First-principles data

| crystal | space group | system | method | remark | result | measured |
|---|---|---|---|---|---|---|
| Sc6YSe8 | No. 225 | - | DFT-r2SCAN | - | absorption of a small sphere in water (400 to 700 nm) 10 μm²/μm³; absorption of a small sphere in water (700 to 1350 nm) 30 μm²/μm³ | - |
| RbKCd3O4 | Cm | - | DFT-r2SCAN | - | energy above hull 34 meV/atom; cohesive energy 3.03 eV/atom; density 5.20 g/cm³ | - |
| NaCuO2 (sodium cuprate(III)) | No. 12 | electrons in the conduction band | r2SCAN + spin-orbit coupling | The undoped crystal's own electrons and holes change the coefficient by 10 μV/K or more up to 10¹⁸ per cm³ at 600 K and up to 10¹⁹ at 900 K, and the second set's often at heavier doping and lower temperature too. Those values hang on the gap, and on giving electrons and holes the same relaxation time. r2SCAN usually makes a gap too narrow. HSE06 gives these bands a gap of 2.52 eV | Seebeck coefficient at 300 K (doping 1e+18 per cm³) -588 μV/K; Seebeck coefficient at 300 K (doping 1e+19 per cm³) -391 μV/K; Seebeck coefficient at 300 K (doping 1e+20 per cm³) -204 μV/K; Seebeck coefficient at 300 K (doping 1e+21 per cm³) -74 μV/K | - |
| beta-lithium orthotantalate | - | substitutional Ti on the Ta site | DFT-HSE06 | further charges may be stable | transition level above valence band (+1/-1) 1.25 eV; transition level below conduction band (+1/-1) 4.96 eV; transition level above valence band (-1/-2) 5.55 eV; transition level below conduction band (-1/-2) 0.66 eV | - |
| (100) Zn3Sr2As2O2 surface | No. 139 | 8.1 Å film | DFT-HSE06 | - | surface ionization energy 4.13 eV | - |
| GaIn3P2Sb2 | No. 12 | - | DFT-r2SCAN | - | lowest optical phonon at the zone centre (negative if imaginary) -68.44 cm⁻¹ | - |
| C7H7NO3S | No. 2 | - | r2SCAN+rVV10 | doubtful | hole mass (harmonic mean over directions) 3.787 m_e | - |
| CdSnS2 | No. 156 | - | DFT-HSE06 | - | lowest optical phonon at the zone centre (negative if imaginary) 44.23 cm⁻¹ | - |
| Ni5AuAgIn5 | Cm | - | DFT-r2SCAN | - | density of states within about 0.4 eV of the Fermi level 0.465 states/eV per atom | - |
| Bi2Ba3O6 | No. 2 | hole transport | r2SCAN + spin-orbit coupling | The holes are so heavy that they may hop rather than move in bands, which the calculation assumes | Seebeck coefficient at 900 K (doping 1e+18 per cm³) 751 μV/K; Seebeck coefficient at 900 K (doping 1e+19 per cm³) 552 μV/K; Seebeck coefficient at 900 K (doping 1e+20 per cm³) 354 μV/K; Seebeck coefficient at 900 K (doping 1e+21 per cm³) 157 μV/K | - |
| C15 TaV2 | Fd-3m | -1.6% biaxial strain in the (111) plane | DFT-r2SCAN | - | volume 14.8 Å³/atom | unstrained TaV2 (Fd-3m): volume 15.29 Å³/atom (diffraction) |
| Ir2RhCo | No. 139 | - | DFT-r2SCAN | - | net moment 0.67 μB/atom | - |
| Au4Pd | No. 71 | - | DFT-HSE06 | - | energy of formation -0.08 eV/atom | - |
| C9H13Cl2CuN3 | No. 2 | - | r2SCAN+rVV10 | - | hole mass (at 4° from b) 28 m_e; hole mass (at 9° from [10−1]) 39 m_e | - |
| Al4Ni3 | No. 230 | neutral Ni vacancy, Ni-rich | DFT-r2SCAN | - | unrelaxed formation energy 1.93 eV; change of net moment 0.0 μB | - |
| In(001) (I4/mmm)/YCuS2(100) (Pnma) | - | - | r2SCAN+rVV10 | this method failed a lab check: work of separation | work of separation 0.45 J/m² | - |